Vanadium's ionization potential is 651 kJ/mol.

Chromium's ionization potential is 653 kJ/mol.